r2SCAN predicts that B3N2P (space group I-4m2) (-1.5% biaxial strain in the (110) plane) (remark: doubtful) has an average κL at 300 K of 207.2 W/(m K), a lattice thermal conductivity perpendicular to the c axis at 300 K of 230.4 W/(m K) and an average κL at 300 K (isotopically pure) of 230.5 W/(m K). PET-OMAD-S+D3(BJ) (machine-learned potential) gives MgZn2O3 (space group P3m1) (at 5 GPa) an average κL at 300 K of 29.95 W/(m K), a lattice thermal conductivity perpendicular to the c axis at 300 K of 33.22 W/(m K), a lattice thermal conductivity κL along c at 300 K of 23.41 W/(m K) and an average κL at 300 K (isotopically pure) of 32.15 W/(m K). PET-MAD-S 1.6 (machine-learned potential) predicts that hexagonal GaN has an average κL at 300 K of 221.9 W/(m K), a lattice thermal conductivity perpendicular to the c axis at 300 K of 220.7 W/(m K), a lattice thermal conductivity κL along c at 300 K of 224.4 W/(m K) and an average κL at 300 K (isotopically pure) of 301.3 W/(m K). Experiment gives it a thermal conductivity of 2 W/(cm K) (approximate), a thermal conductivity of 2 W/(cm K) (single crystal, 1e+18 carriers per cm³, in the basal plane, 298 K, n-type, laser flash) and a thermal conductivity of 225 W/(m K) (wurtzite, along c, low defect density, natural isotopes). PET-OMAD-S (machine-learned potential) predicts that Ga2AlP2As (space group Imm2) (+3% biaxial strain in the (010) plane) has an average κL at 300 K of 26.67 W/(m K) and an average κL at 300 K (isotopically pure) of 27.17 W/(m K). PET-MAD-S 1.6 (machine-learned potential) gives orthorhombic ZnAs (-2.4% uniaxial strain along [010]) an average κL at 300 K of 3.379 W/(m K) and an average κL at 300 K (isotopically pure) of 3.396 W/(m K). When unstrained ZnAs (Pbca) is measured, the thermal conductivity is 2 W/(m K) (295 K, total conductivity measured at 2-400 K). PET-OMAD-S (machine-learned potential) gives Al6As5Sb (space group P-4m2) (at 1 GPa) an average κL at 300 K of 33.44 W/(m K), a lattice thermal conductivity perpendicular to the c axis at 300 K of 37.44 W/(m K), a lattice thermal conductivity κL along c at 300 K of 25.43 W/(m K) and an average κL at 300 K (isotopically pure) of 33.66 W/(m K). PET-OMAD-S+D3(BJ) (machine-learned potential) predicts that InGaSb2 (space group P-4m2) (4 + 4 superlattice) has an average κL at 300 K of 5.824 W/(m K), a lattice thermal conductivity perpendicular to the c axis at 300 K of 6.391 W/(m K), a lattice thermal conductivity κL along c at 300 K of 4.690 W/(m K) and an average κL at 300 K (isotopically pure) of 5.866 W/(m K). Measurements on Ga0.5In0.5Sb (alloy, F-43m) find a thermal conductivity of 0.053 W/(cm K) (polycrystal, 300 K). PBEsol gives Hg3S2Te (space group Imm2) (remark: doubtful: two programs disagree under PBEsol) an average κL at 300 K of 0.767 W/(m K) and an average κL at 300 K (isotopically pure) of 0.769 W/(m K). r2SCAN gives YZnPO (space group P4/nmm) an average κL at 300 K of 8.034 W/(m K), a lattice thermal conductivity perpendicular to the c axis at 300 K of 9.769 W/(m K), a lattice thermal conductivity κL along c at 300 K of 4.564 W/(m K) and an average κL at 300 K (isotopically pure) of 8.158 W/(m K). PET-MAD-S 1.6 (machine-learned potential) predicts that Cd2SSe (space group R3m) has an average κL at 300 K of 8.281 W/(m K), a lattice thermal conductivity perpendicular to the c axis at 300 K of 7.862 W/(m K), a lattice thermal conductivity κL along c at 300 K of 9.120 W/(m K) and an average κL at 300 K (isotopically pure) of 8.500 W/(m K). PBEsol gives Bi2O2Se (space group I4/mmm) (+1.5% biaxial strain in the (110) plane) (remark: doubtful) an average κL at 300 K of 1.871 W/(m K), a lattice thermal conductivity perpendicular to the c axis at 300 K of 2.346 W/(m K), a lattice thermal conductivity κL along c at 300 K of 0.920 W/(m K) and an average κL at 300 K (isotopically pure) of 1.877 W/(m K). Experiment gives unstrained Bi2O2Se (I4/mmm) a thermal conductivity of 1 W/(m K) (polycrystal, 295 K, measured total). Experiment gives unstrained Bi2O2Se (I4/mmm) a thermal conductivity of 1.74 W/(m K) (single crystal, in the basal plane, 300 K, frequency-domain thermoreflectance) and a thermal conductivity of 0.92 W/(m K) (single crystal, along c, 300 K, frequency-domain thermoreflectance). PET-OMAD-S (machine-learned potential) predicts that AlBP2 (space group P3m1) (at 1.5 GPa) has an average κL at 300 K of 60.53 W/(m K), a lattice thermal conductivity perpendicular to the c axis at 300 K of 64.53 W/(m K), a lattice thermal conductivity κL along c at 300 K of 52.53 W/(m K) and an average κL at 300 K (isotopically pure) of 61.50 W/(m K).